DFT results

Crystal  Space group  Case  Theory  Remark  Result  observed
C3H8CaNO7P  P21, #4  -  r2SCAN+rVV10 shifted to the HSE06 gap  -  refractive index at long wavelengths 1.60; electronic permittivity 2.55; refractive index at 589 nm 1.61; birefringence at long wavelengths 0.053; birefringence at 589 nm 0.056; Abbe number 71  -
Sb30Te38Se32 glass  -  -  r2SCAN+rVV10  a learned potential made the glass  density 5.530 g/cm³; Young's modulus 19.596 GPa; mean coordination 2.476; mean bond length 2.747 Å; formation energy -0.065 eV/atom  -
ordered Mg0.2Zn0.8O  Immm, #71  -  PBEsol  -  formation energy -1.7 eV/atom  -
PS2  P-3m1  -  rev-vdW-DF2  -  formation energy -0.2 eV/atom  -
LaAg2Ga2  P4/nmm, #129  -  r²SCAN  -  electrons per atom (filled shells, Ga 4s) 1.3; band centre from the Fermi level (filled shells, Ga 4s) -6.29 eV; electrons per atom (filled shells, Ga 4p) 2.4; band centre from the Fermi level (filled shells, Ga 4p) -2.37 eV  -
TiMnRh2  P4/mmm, #123  -  PBEsol  not the ground state  density 9.291 g/cm³; mean distance to the nearest neighbour 2.630 Å; lattice constant a 4.066 Å; mean distance from the Rh site to its 14 nearest neighbours 2.801 Å  -
PdAl3  Cmcm  (130) surface  PBEsol  -  work function 4.5 eV  -
BaZnO2  P3121, #152  [0001] axis strained uniaxially by -3.6%  r²SCAN  -  volume 17 Å³/atom  unstrained BaZnO2 (P3121): volume 17.00 Å³/atom (diffraction)
FeSeS  P21/c, #14  -  r²SCAN  -  elastic constant (C44) 104 GPa; elastic constant (C55) 96.1 GPa; elastic constant (C66) 115 GPa; elastic constant (C15) 7.9 GPa; elastic constant (C25) 0.0 GPa; elastic constant (C35) -10.1 GPa  -
La3Cu2In3(10-10)  P-62m, #189  -  r²SCAN  perhaps lowered by a distortion  surface energy 0.9 J/m2  -
Ba2MgAl2As4(20-1)  C2/m, #12  outermost layer a half layer of Mg, subsurface As, from the bulk band edges  r2SCAN+rVV10  -  surface electron affinity 2.9 eV  -
Sr2Cu6As3  P-62m, #189  -  r²SCAN  -  interband ε2 (0.5 eV) 6.5; interband ε2 (0.75 eV) 9.0; interband ε2 (1 eV) 10; interband ε2 (1.25 eV) 11; interband ε2 (1.5 eV) 14; interband ε2 (2 eV) 13  -
PdPt5Ag2  I4/mmm, #139  -  r²SCAN  -  bulk modulus 200 GPa  -
LaBi2Cu2O4S2  I4/mmm, #139  -  r2SCAN+rVV10  -  states at Fermi level with spin-orbit coupling 0.38 per eV per atom  -
Na2TlScI6  R3, #146  -  r2SCAN+rVV10  -  nearest neighbours (Sc–I) 2.89 Å; nearest neighbours (Na–I) 3.12 Å; nearest neighbours (Tl–I) 3.35 Å  -
C  Fd-3m  on the r2SCAN structure  evGW0  -  computed band gap 5.9 eV  band gap 5.45 eV (diamond)
Rb2K2BeP2  R-3m, #166  -  PET-OMAD-S (machine-learned potential)  -  volume 33 Å³/atom  -
Ag5Au5Zn2  C2/m, #12  -  r²SCAN  -  interband ε2 (0.5 eV) 120; interband ε2 (0.75 eV) 50; interband ε2 (1 eV) 21; interband ε2 (1.25 eV) 11; interband ε2 (1.5 eV) 6.9; interband ε2 (2 eV) 3.0  -
Mg3Ni6Ga2  Im-3m, #229  -  r²SCAN  -  plasma frequency 3.69 eV; rms Fermi velocity 3.89 ×10⁵ m/s; resistivity times mean free path 14.8 ×10⁻¹⁶ Ω m²  -
Sr2CuIn3  Fmmm, #69  -  r²SCAN  -  colour CIELAB (L*) 76; colour CIELAB (a*) 7; colour CIELAB (b*) 7; colour CIELAB (C*) 10  -
UBi2  P4/nmm, #129  magnesium-on-bismuth substitution (5-fold site), 25% Mg doping  PBEsol  not the ground state  density of states within about 0.4 eV of the Fermi level 2.496 states/eV per atom; spin polarisation near the Fermi level 80.40 %; net spin moment of the cell 5.933 μB; largest spin moment on one atom 2.533 μB  -
monazite-type SrCrO4  -  neutral strontium-site vacancy, under strontium-rich conditions  r²SCAN  -  formation energy 11.5 eV  -
ordered In0.25Al0.75As0.25P0.75  R3m, #160  -  PBEsol  -  lowest optical phonon at the zone centre (negative if imaginary) 53.90 cm⁻¹; mean lattice thermal conductivity at 300 K 26.72 W/(m K); lattice thermal conductivity across the c axis at 300 K 32.90 W/(m K); mean lattice thermal conductivity at 300 K with a single isotope of each element 26.76 W/(m K)  -
LiCdWF8  I-4, #82  -  r2SCAN+U  -  sizes of spin moments (with spin-orbit coupling, W) 0.50 μB; net spin moment (with spin-orbit coupling) 0.99 μB per formula unit  -